{"formula": "delafossite cuprous aluminate (CuAlO2)", "sg": "R-3m, rhombohedral", "case": "6 GPa", "measured": "CuAlO2 (delafossite, R-3m) at ambient pressure: linear thermal expansion coefficient = 11 10⁻⁶/K (along a), linear thermal expansion coefficient = 11.2 10⁻⁶/K (along a, 298 to 1273 K), linear thermal expansion coefficient = 4.1 10⁻⁶/K (along c, 298 to 1273 K)", "xc": "PET-OMAD-S (machine-learned potential)", "lowest optical-branch frequency at the BZ center (negative for an imaginary mode) [cm-1]": 138.2, "average linear CTE at room temperature [ppm/K]": 5.674, "linear thermal expansion coefficient perpendicular to the c axis at room temperature [ppm/K]": 9.270, "linear thermal expansion coefficient parallel to the c axis at room temperature [ppm/K]": -1.518, "macroscopic Grüneisen parameter at room temperature": 1.103, "isobaric heat capacity C_p at room temperature [J/(mol K)]": 70.00}
{"formula": "sodium yttrium sulfide (NaYS2)", "sg": "R-3m, rhombohedral", "xc": "PBEsol", "lowest optical-branch frequency at the BZ center (negative for an imaginary mode) [cm-1]": 128.6, "average linear CTE at room temperature [ppm/K]": 16.91, "linear thermal expansion coefficient perpendicular to the c axis at room temperature [ppm/K]": 12.41, "linear thermal expansion coefficient parallel to the c axis at room temperature [ppm/K]": 25.93, "macroscopic Grüneisen parameter at room temperature": 1.382, "isobaric heat capacity C_p at room temperature [J/(mol K)]": 94.72}
{"formula": "Al1 As4 Ga2 In1", "sg": "P-4m2, tetragonal", "xc": "PET-OMAD-S (machine-learned potential)", "lowest optical-branch frequency at the BZ center (negative for an imaginary mode) [cm-1]": 49.04, "average linear CTE at room temperature [ppm/K]": 5.152, "macroscopic Grüneisen parameter at room temperature": 0.595, "isobaric heat capacity C_p at room temperature [J/(mol K)]": 186.16, "entropy (298.15 K) [J/(mol K)]": 272.64}
{"formula": "B3 H13 Mg2", "sg": "Cc, monoclinic", "xc": "a learned potential, harmonic, on a structure that the potential relaxed and DFT didn't", "ZPE (MLIP) [meV atom⁻¹]": 200.8, "vibrational contribution to the entropy at T = 298 K (ML potential) [J/(mol K)]": 198}
{"formula": "Ca2 Sb3 Y2", "sg": "I2_13, cubic", "xc": "a learned potential, quasi-harmonic to first order, at constant pressure, on a structure that the potential relaxed and DFT didn't", "heat capacity at constant pressure at 300 K by a learned potential [J/(mol K)]": 171.5}
{"formula": "YB2C2", "sg": "P4/mbm", "xc": "PBEsol", "lowest optical-branch frequency at the BZ center (negative for an imaginary mode) [cm-1]": 157.4, "average linear CTE at room temperature [ppm/K]": 5.938, "macroscopic Grüneisen parameter at room temperature": 1.207, "isobaric heat capacity C_p at room temperature [J/(mol K)]": 71.85, "entropy (298.15 K) [J/(mol K)]": 60.25}
{"formula": "yttrium dicarbide", "sg": "C2/m, monoclinic", "measured": "YC2 (I4/mmm): Sommerfeld coefficient = 2.79 mJ/(mol K²) (by heat capacity)", "xc": "r2SCAN with the coupling to phonons", "r2SCAN Sommerfeld coefficient [mJ/(mol K²)]": 0.71}
{"formula": "Ag1 C4 Rb3", "sg": "R-3m, rhombohedral", "xc": "PBEsol, harmonic", "PBEsol first phonon gap edge ratio (upper/lower, 1 if gapless)": 1.37, "E_ZPE from PBEsol phonons [meV atom⁻¹]": 56.4, "vibrational entropy at 298 K (PBEsol) [J/(mol K)]": 301.6, "vibrational heat capacity at 298 K from PBEsol harmonic phonon calculations [J/(mol K)]": 170.4}
{"formula": "L12 NbRh3", "xc": "PET-OMAD-S (machine-learned potential)", "lowest optical-branch frequency at the BZ center (negative for an imaginary mode) [cm-1]": 154.6, "average linear CTE at room temperature [ppm/K]": 8.632, "macroscopic Grüneisen parameter at room temperature": 2.345, "isobaric heat capacity C_p at room temperature [J/(mol K)]": 95.80, "entropy (298.15 K) [J/(mol K)]": 123.64}
{"formula": "F3 Na11 Te4", "sg": "I-4m2, tetragonal", "xc": "PBEsol, harmonic", "PBEsol first phonon gap edge ratio (upper/lower, 1 if gapless)": 1, "E_ZPE from PBEsol phonons [meV atom⁻¹]": 27.0, "vibrational entropy at 298 K (PBEsol) [J/(mol K)]": 671}
{"formula": "zirconium monoarsenide (ZrAs)", "sg": "P6_3/mmc, hexagonal", "xc": "a learned potential, quasi-harmonic to first order, at constant pressure, on a structure that the potential relaxed and DFT didn't", "heat capacity at constant pressure at 300 K by a learned potential [J/(mol K)]": 47.2}
{"formula": "C5 Ta4 Tb1", "sg": "R-3m, rhombohedral", "xc": "PET-OMat, quasi-harmonic to first order, at constant pressure, on a structure that the potential relaxed and DFT didn't", "heat capacity at constant pressure at 300 K by a learned potential [J/(mol K)]": 193}